DFT results

| formula | symmetry | system | method | remark | result | lab value |
|---|---|---|---|---|---|---|
| WAl$_{2}$O$_{6}$ | P-31m | - | HSE06+BSE | - | binding energy of the lowest direct exciton 1.004 eV; energy of the lowest bright exciton 3.472 eV; refractive index at 589 nm with excitons 2.327 | - |
| In$_{2}$Ag$_{2}$TeS$_{3}$ | C2 | - | r2SCAN+rVV10 | - | hole mass (at 21° from the normal to the bc plane) 0.40 m_e; hole mass (along b) 0.96 m_e; hole mass (at 21° from c) 1.1 m_e | - |
| CoCrSe4 | C2/m | - | r2SCAN+rVV10 | - | nearest neighbours (Co–Se) 2.38 Å; nearest neighbours (Cr–Se) 2.46 Å | - |
| In$_{2}$Se$_{3}$ (indium sesquiselenide) | P-3m1 | - | r2SCAN+rVV10 | has imaginary modes; without LO-TO splitting | highest zone-center phonon frequency 210 cm-1 | In2Se3 (3-layer polytype, R3m): highest zone-centre phonon = 247.5 cm⁻¹ (powder, Raman) |
| Cu2ZnSnS4 | I-42m | +3% uniaxial strain along [100] | HSE06 | - | calculated smallest direct gap 1.077 eV | - |
| Hf$_{0.62}$Zr$_{0.33}$La$_{0.05}$O$_{1.98}$ glass | - | - | r2SCAN+rVV10 | a learned potential made the glass; this method failed its lab check; its conductivities tend to be low | Allen-Feldman thermal conductivity (600 K) 1.05 W/(m K) | - |
| Ni$_{2}$LaSi$_{2}$ | I4/mmm | - | r2SCAN | - | field gradient Vzz (La) -1.56 ×10²¹ V/m²; field gradient's asymmetry (La) 0.00; quadrupole coupling size (La) 7.76 MHz; highest NQR line (La) 1.66 MHz; field gradient Vzz (Ni) 0.33 ×10²¹ V/m²; field gradient's asymmetry (Ni) 0.00 | - |
| InCuNb$_{2}$ | P4/mmm | - | r2SCAN | - | unscreened plasma energy of free electrons 5.40 eV; least unscreened plasma energy over polarisations 3.63 eV; lowest plasmon 15.30 eV; sunlight absorbed by an opaque piece 40 %; daylight through a 10 nm film 24 %; width of hyperbolic range 0.00 eV | - |
| Nb$_{2}$Zr$_{7}$N$_{9}$ | Fm-3m | no spin | r2SCAN | - | volume 11.8 Å³/atom | - |
| Co$_{4}$MnVSi$_{2}$ | R-3m | - | r2SCAN | - | elastic constant (C11) 417 GPa; elastic constant (C12) 149 GPa; elastic constant (C13) 126 GPa; elastic constant (C33) 450 GPa; elastic constant (C44) 103 GPa; elastic constant (C14) -33.0 GPa | - |
| In$_{4}$NP$_{3}$ | Amm2 | - | PET-MAD-S 1.6 (machine-learned potential) | - | lowest optical phonon at the zone centre (negative if imaginary) 52.84 cm⁻¹ | - |
| fibrous red P | P-1 | Se on P's site, site 2i at 0.29 0.37 0.33 | r2SCAN+rVV10 with HSE06 band edges | - | transition level above valence band (+1/0) 1.06 eV; transition level below conduction band (+1/0) 1.29 eV; transition level above valence band (0/-1) 1.82 eV; transition level below conduction band (0/-1) 0.53 eV | - |
| HfSn$_{2}$F$_{8}$ | - | $\mathrm{Pb_{Sn}}$ in a sheet, 1 in 8 | r2SCAN | - | substitution energy -0.29 eV | - |
| SnPdCaGe | R3m | - | r2SCAN | - | calculated band gap 0.00 eV | - |
| MnGa2Br6Cl2 | C2/m | - | r2SCAN+U+rVV10 | - | formation energy -1.10 eV/atom | - |
| Pd$_{5}$CoGe$_{2}$Si | Amm2 | (010) face | r2SCAN | - | surface energy 1.39 J/m2 | - |
| Ba2TiO4 | P21/c | N on O's site, site 4e at 0.28 0.01 0.57 | HSE06 | further charges may be stable | zero phonon line (electron capture at charge 0) 3.20 eV; relaxation energy (electron capture at charge 0) 1.07 eV; mean phonon energy (electron capture at charge 0) 61 meV; lower bound on the Huang Rhys factor (electron capture at charge 0) 17.7; classical barrier to nonradiative capture (electron capture at charge 0) 1.06 eV; emission peak if radiative (electron capture at charge 0) 2.13 eV | - |
| GaIn$_{5}$As$_{4}$Sb$_{2}$ | P3m1 | - | PBEsol | - | elastic constant C44 21.77 GPa; Poisson's ratio (Hill average) 0.289; Vickers hardness (empirical estimate) 3.785 GPa; longitudinal speed of sound in a polycrystal 3.889 km/s; transverse speed of sound in a polycrystal 2.116 km/s; elastic Debye temperature 227.9 K | - |
| ε-Ag3Sn | Pmmn | - | r2SCAN+rVV10 | - | formation energy 0.00 eV/atom | formation enthalpy = -18.8 kJ/mol (extrapolated from measurements at 327 to 427 K, at 298 K, by electromotive force measurements) |
| La$_{6}$CBi$_{2}$N | Fm-3m | - | r2SCAN+rVV10 | - | unscreened plasma energy of free electrons 4.49 eV; lowest plasmon 10.69 eV; sunlight absorbed by an opaque piece 51 %; daylight through a 10 nm film 58 %; mean interband ε2 from 800 to 2500 nm 19 | - |
| WNbSiGe | Pmm2 | - | LDA | doubtful: it includes the strain energy of another functional's geometry | formation energy -0.13 eV/atom | - |
| Cu9Fe9S16 | P-42m | - | r2SCAN | - | log moment slope with log volume 0.44; hydrostatic bulk modulus 78.9 GPa | - |
| amorphous Si65B29Y6 oxynitride with 38% N | - | - | r2SCAN+rVV10 | a learned potential made the glass | electronic dielectric constant 2.92; static dielectric constant 6.12 | - |
| Pd$_{3}$TaTi$_{2}$ | Cmmm | - | r2SCAN | - | mean Bader basin volume (Ti) 10.6 Å³; mean Bader basin volume (Ta) 15.7 Å³; mean Bader basin volume (Pd) 18.9 Å³ | - |